{"compound": "C₂₄H₂₄BN", "space_group": "I4̄2m", "method": "r²SCAN + spin-orbit coupling", "energy separation of the spin-split valence bands [meV]": 0.00, "conduction-band spin splitting Δ_c [meV]": 0.00}
{"compound": "Ba2BiFeS5", "space_group": "Pnma", "method": "r²SCANh", "calculated E_g [eV]": 2.18, "experimental value": "band gap 1.28 eV (orthorhombic Pnma, powder, UV-vis-NIR absorption)"}
{"compound": "CaInAl", "space_group": "P-6m2", "method": "DFT (r2SCAN)", "plasma frequency [eV]": 5.63, "root mean square (RMS) electron velocity on the Fermi surface [×10⁵ m/s]": 8.52, "bulk resistivity × electron mean free path [×10⁻¹⁶ Ω m²]": 13.7, "lowest free-carrier plasma energy [eV]": 4.93, "plasma frequency along the direction where it is highest [eV]": 6.82, "product of bulk resistivity and mean free path (ρ_0λ) along the optimal axis [×10⁻¹⁶ Ω m²]": 9.87}
{"compound": "AlHfPtPd", "space_group": "F4̄3m", "method": "DFT (PBEsol)", "remark": "without LO-TO splitting", "highest Γ-point phonon frequency [cm⁻¹]": 236}
{"compound": "K₂CeMgTe₄", "space_group": "P2/m", "method": "hybrid DFT (HSE06)", "calculated E_g [eV]": 1.31}
{"compound": "Fe5Si2B", "space_group": "I4/mcm", "system": "(110) surface, ending in half a plane of Fe2Si2 over 2 Fe", "method": "DFT (r2SCAN)", "magnetization integrated within the sphere around each topmost Fe atom [μ_B]": 2.94}
{"compound": "C₃₀H₃₂N₂O₂S₂Si₂", "space_group": "P1̄", "method": "r²SCAN+rVV10", "shear modulus G [GPa]": 3.7, "Young's modulus E [GPa]": 9.9, "ν": 0.35, "density ρ [g/cm^3]": 1.31, "B [GPa]": 10.6, "elastic anisotropy (universal index)": 6.8}
{"compound": "Nb₃As", "space_group": "Pm3̄n", "method": "HSEsol", "remark": "doubtful", "mean density of states in a window of roughly ±0.2 eV centred on E_F [states/eV per atom]": 0.298}
{"compound": "Hf₄ZnSnN₂", "space_group": "P6̄m2", "method": "DFT (r2SCAN)", "absorptive part of the interband relative permittivity at 3 eV": 14, "absorptive part of the interband relative permittivity at 5 eV": 5.9}
{"compound": "RbPbI₃", "space_group": "Pnma", "method": "r²SCAN+rVV10", "lattice vibrational free energy at 50 K [meV atom⁻¹]": 8, "lattice vibrational free energy at 100 K [meV atom⁻¹]": -4, "lattice vibrational free energy at 200 K [meV atom⁻¹]": -46, "lattice vibrational free energy at 298 K [meV atom⁻¹]": -100, "lattice vibrational free energy at 600 K [meV atom⁻¹]": -310, "lattice vibrational free energy at 1000 K [meV atom⁻¹]": -649}
{"compound": "PdSe₂", "space_group": "Pnnm", "method": "DFT (r2SCAN)", "absorptive part of the interband relative permittivity at 3 eV": 8.8, "absorptive part of the interband relative permittivity at 5 eV": 5.8}
{"compound": "Nb3NiRu2", "space_group": "Cmmm", "method": "DFT (r2SCAN)", "worst-axis ρ_0λ [×10⁻¹⁶ Ω m²]": 37.1}
{"compound": "Sr₃AlBi₃", "space_group": "Cmce", "method": "r²SCAN+rVV10", "bulk modulus B [GPa]": 35}
{"compound": "Sc₃InCN", "space_group": "P3̄m1", "method": "DFT (r2SCAN)", "C magnetic moment [μ_B]": 0.13}
{"compound": "MgCu4Sn", "space_group": "F-43m", "system": "+2% biaxial strain in the (001) plane, other dimensions held", "method": "hybrid DFT (HSE06)", "calculated E_g [eV]": 0.00}
{"compound": "Hf₂V₃Os", "space_group": "R3̄m", "method": "PBEsol+DMFT", "maximum long-time d-shell magnetic moment in the paramagnetic phase [μ_B]": 0.179, "highest instantaneous on-site magnetic moment of the d electrons [μ_B]": 1.882, "quasiparticle mass renormalisation": 1.150}
{"compound": "YNiGe2", "space_group": "Cmcm", "method": "DFT (r2SCAN)", "rms atomic displacement of yttrium per Cartesian direction at 298 K [Å]": 0.083, "rms atomic displacement of nickel per Cartesian direction at 298 K [Å]": 0.083, "rms atomic displacement of germanium per Cartesian direction at 298 K [Å]": 0.084}
{"compound": "Cd₃SnSF₆", "space_group": "Pc", "method": "r²SCAN+rVV10", "formation energy [eV atom⁻¹]": -2.13}
{"compound": "La6CoO12", "space_group": "R-3", "method": "DFT (r2SCAN)", "remark": "doubtful: the gap is so narrow that the bands may be inverted", "hole conductivity effective mass (directional harmonic mean) [m0]": 3.345}
{"compound": "La₂RhAl₄Ge₂", "space_group": "C2/m", "system": "neutral Va_Ge center, 36-atom host supercell", "method": "HISS", "mean density of states in a window of roughly ±0.4 eV centred on E_F [states/eV per atom]": 0.337}
{"compound": "Ta2Se", "system": "neutral Ta vacancy (14-fold site) in a sheet, 54-atom cell", "method": "r²SCAN+SOC", "mean density of states in a window of roughly ±0.4 eV centred on E_F [states/eV per atom]": 0.521}
{"compound": "SrHfO₃", "space_group": "Imma", "method": "DFT (r2SCAN)", "percent change in lattice parameter a per 1% change in volume": 0.36, "per cent change in b-axis length for a unit-cell volume change of 1 per cent": 0.38, "axial strain ε_c (%) at a volume strain of 1%": 0.26}
{"compound": "K₂Ag₂Au", "space_group": "Immm", "method": "DFT (r2SCAN)", "Fermi-level DOS including spin-orbit effects [per eV per atom]": 0.23}
{"compound": "GdBiSe₃", "space_group": "R3m", "method": "r²SCAN+rVV10", "formation energy [eV atom⁻¹]": -1.25}